DFT results

Rb₂Ag(SCN)₃ (P2₁/c, monoclinic) | r²SCAN | volume per atom 23.1 Å^3/atom
Cu₂SnSb₂ (P6₃/mmc, hexagonal) | r²SCAN | volume per atom 21.4 Å^3/atom
cubic TiC | optB88-vdW | volume per atom 10.2 Å^3/atom; vs lab value: volume 10.13 Å³/atom (diffraction)
TaNb2Si3Ge3 (C2) | GGA-PBEsol | volume per atom 15.1 Å^3/atom